DFT results

| formula | symmetry | case | functional | estimated energy of Ce³⁺'s lowest 4f-5d absorption [eV] |
|---|---|---|---|---|
| monoclinic CaY(BO3)(CO3) | P2/c, no. 13 | site: Ca | PBEsol ΔSCF, scaled to measurement | 3.49 |